Q: What does r²SCAN+rVV10 give for TiIn2Cl6 in C2/m (remark: doubtful)?
A: The calculated E_gap is 1.27 eV.

Q: What does r2SCAN give for Ti3HfAs2P2 in P3m1?
A: The calculated E_gap is 0.00 eV.

Q: What does HSE06 give for orthorhombic PbCsCl3 in Pnma?
A: The calculated E_gap is 3.13 eV.

Task: estimate the HSE06 result for AgK3H4 in Imm2.
Answer: calculated E_gap 3.05 eV

In experiments on MgTe (phase not stated), the band gap is 3.49 eV.
Task: estimate the HSE06+D3(BJ) result for MgTe in P-3m1.
Answer: calculated E_gap 2.70 eV

Measurements on Zn (P63/mmc) find a band gap of 0 eV (a metal, no gap).
Task: estimate the r2SCAN result for Zn in C2/m.
Answer: calculated E_gap 0.00 eV

Q: What does HSE06 give for LiNbIrAl in P-42m?
A: The calculated E_gap is 0.00 eV.

Q: What does HSE06@PBE give for HfZrO4 in I41/a?
A: The calculated E_gap is 6.28 eV.

Q: What does HSE12s give for Ni2Pt7 in P-31m ((11-20) biaxial strain, ε = +2.4%)?
A: The calculated E_gap is 0.00 eV.

Q: What does r²SCAN+D3(BJ) give for CGa4F6O in R3m (at 1 GPa)?
A: The calculated E_gap is 3.44 eV.

Task: estimate the HSE06 result for GaHfSc2 in P4/mmm.
Answer: calculated E_gap 0.00 eV

Task: estimate the r2SCAN result for Ga5LaCa4 in P4/mmm.
Answer: calculated E_gap 0.00 eV

Task: estimate the HSE06 result for BaV3B4O12 in P1.
Answer: calculated E_gap 1.29 eV

Q: What does r²SCAN+rVV10 give for HgI3 in C2?
A: The calculated E_gap is 1.77 eV.

Experimentally, As2S3 (P21/c) has a band gap of 2.5 eV (monoclinic).
Task: estimate the HSE06 result for orpiment (As2S3) in P21/c (remark: it relaxed far from the starting structure).
Answer: calculated E_gap 3.10 eV

Task: estimate the HSE06 result for C16H12CdN10S2 in P-1.
Answer: calculated E_gap 4.15 eV

Experimentally, unstrained Si (BC8, Ia-3) has a band gap of 0.03 eV (direct).
Task: estimate the HSEsol result for BC8 Si ((111) biaxial strain, ε = -1%).
Answer: calculated E_gap 0.00 eV

Q: What does HSE06 give for Mn2Sr3O5Cl2 in I4/mmm?
A: The calculated E_gap is 0.00 eV.

Task: estimate the HSE06 result for Zn4Mg2S5Se in Pmm2.
Answer: calculated E_gap 1.11 eV

Task: estimate the r²SCAN+SOC result for PtRh2Ru in I4/mmm.
Answer: calculated E_gap 0.00 eV

Q: What does r²SCAN+rVV10 give for Al7ScN8 in Cm?
A: The calculated E_gap is 4.63 eV.

Task: estimate the HSE06 result for Fr2TeCl6 in Fm-3m (+2.4% biaxial strain in the (110) plane).
Answer: calculated E_gap 3.63 eV

Q: What does HSE06 give for Ni11Ge2Se4 in P4mm?
A: The calculated E_gap is 0.00 eV.

Task: estimate the LDA result for WTi in Pm-3m.
Answer: calculated E_gap 0.00 eV